First-principles data

Formula & Symmetry & Case & Functional & Remark & Result & expt. \\
\hline
magnesium hexafluorostannate (MgSnF$_6$) & R-3, #148 & - & r2SCAN & - & cell volume per atom 13.4 A^3/atom & - \\
TiTaCN & P4/mmm, #123 & - & r2SCAN & - & in-plane ρλ product 7.094 10⁻¹⁶ Ω m²; c-axis resistivity–mean free path product 6.880 10⁻¹⁶ Ω m² & - \\
ordered Cd$_{0.5}$Zn$_{0.5}$Se & P-4m2, #115 & - & r²SCAN+rVV10 & - & density 5.88 g/cc; energy above the convex hull of competing phases 233 meV atom⁻¹; cohesive energy 2.65 eV/atom & - \\
CaAg2GeS4 & Pmn21 & - & r2SCAN & - & density 3.94 g/cc; energy above the convex hull of competing phases 43 meV atom⁻¹; cohesive energy 3.75 eV/atom & - \\
PaO$_2$Br & Cmcm, #63 & - & r²SCAN+rVV10 & - & density 6.69 g/cc; cohesive energy 6.76 eV/atom & - \\
CsScMo2O8 & P-3m1 & - & r²SCAN+U & - & cell volume per atom 19.9 A^3/atom & - \\
RbLaSe$_2$ & R-3m, #166 & - & HSE06 & - & cell volume per atom 34.3 A^3/atom & volume = 33.60 Å³/atom (153 K, diffraction) \\
LaOs6B2C & I4/mmm & - & PBE & - & net spin moment 0.00 Bohr magnetons per atom & - \\
MnRuAs & P63/mmc & - & r2SCAN & - & cell volume per atom 14.3 A^3/atom & MnRuAs (P-62m): volume = 14.76 Å³/atom (diffraction) \\
Cs$_2$CaCl$_4$ & I4/mmm, #139 & - & r²SCAN+rVV10 & - & computed E$_g$ (direct) 5.85 eV & - \\
ordered Cs$_{0.5}$K$_{0.5}$H & P4/mmm, #123 & - & LDA & doubtful: the cell and its end members may not have kept one structure & mixing enthalpy with respect to Fm-3m KH and Fm-3m CsH 44.44 meV atom⁻¹ & - \\
D022 tantalum trialuminide & - & - & PBEsol & - & cell volume per atom 15.6 A^3/atom & volume = 15.75 Å³/atom (293 K, diffraction) \\
Ti$_3$B$_4$ & Immm, #71 & - & PBEsol, at 300 K with vibrations & - & PBEsol volume at 300 K including vibrational effects 9.61 A^3/atom & - \\
RbPdH$_3$ & I4/mcm, #140 & - & r2SCAN & - & ΔE$_f$ -0.17 eV/atom & - \\
NiSiAs(110) surface & F-43m, #216 & 5.9 Å thick film & LDA & - & surface energy 0.83 J/m^2 & - \\
Y3IrI3 & P63/mcm, No. 193 & - & r²SCAN+rVV10 & - & ΔE$_f$ -1.08 eV/atom & - \\